First-principles data

formula & space group & theory & remark & K$_0$ [GPa] & experiment \\
\hline
BaPbWO6 & P312 & CHGNet 0.3.0+D3(BJ) (machine-learned potential) & - & 79 & - \\
Mn3Ni & P4/mmm & r²SCAN & - & 101 & - \\
KSnH & P21/m & r²SCAN & - & 17 & - \\
Pd3Si & Pm-3m & r²SCAN & - & 195 & - \\
LaPt$_3$Si & I4mm & r²SCAN & - & 163 & - \\
Ni$_8$N & Fm-3m & r²SCAN & - & 220 & - \\
Cu$_3$ZnGa$_2$ & R3m & r²SCAN & - & 112 & - \\
Cd$_2$SiF$_8$ & C2/m & PET-MAD-S 1.6+D3(BJ) (machine-learned potential) & - & 71 & - \\
In$_4$Hf$_2$WO$_{12}$ & P1 & PET-MAD-S 1.6 (machine-learned potential) & - & 187 & - \\
K$_2$FeSe$_2$ & Ibam & r²SCAN & - & 25 & - \\
Ba$_2$Au$_4$Ge$_3$Sb & P-4m2 & r²SCAN & - & 72 & - \\
La2Au6Al3 & R-3c & r²SCAN & - & 112 & - \\
Mg2Ir6B & Fm-3m & r²SCAN & - & 253 & - \\
BaSe$_3$ & P-42$_1$m & r²SCAN & - & 33 & - \\
HgTe & F-43m & LAK & - & 34 & bulk modulus 43 GPa (zincblende) \\
GaB$_3$AsBi$_3$ & Cm & PET-OMAD-S (machine-learned potential) & - & 74 & - \\
C$_8$H$_{20}$BNaO$_4$ & P2$_1$2$_1$2 & r2SCAN+rVV10 & - & 10 & - \\
Na26ScNb7O32 & P1 & r²SCAN & - & 72 & - \\
SrPo$_4$Te$_3$ & Pm-3m & PBEsol & - & 49 & - \\
SrIr$_2$Al$_3$ & Cmcm & r²SCAN & - & 111 & - \\
Ba2Mn(AsO4)2 & P21/c & r2SCAN+U & - & 61 & - \\
Ag$_2$HgSI$_2$ & Cmc2$_1$ & r2SCAN+rVV10 & - & 30 & - \\
AuGa2 & Fm-3m & r²SCAN & - & 88 & - \\
Ba$_3$Pd$_7$Ag$_2$ & R-3m & r²SCAN & - & 86 & - \\
Ba$_2$ZrBiO$_6$ & P2$_1$/c & SevenNet-l3i5 (machine-learned potential) & doubtful & 129 & - \\
Zn3Sn & P-1 & r²SCAN & - & 58 & - \\
ScVAs & Pnma & r²SCAN & - & 116 & - \\
Ag2Te & P212121 & r2SCAN+rVV10 & - & 62 & Ag2Te (monoclinic beta-Ag2Te, P21/c): bulk modulus 66.48 GPa (powder, 300 K, high-pressure XRD) \\
CaInGa & P-6m2 & r²SCAN & - & 50 & - \\
MgHfPt6 & P4/mmm & r²SCAN & - & 227 & - \\
Cu$_2$HgGeSe$_3$S & Cm & r²SCAN & - & 66 & - \\
IrSbP & P2$_1$/c & SevenNet-0 (machine-learned potential) & - & 121 & - \\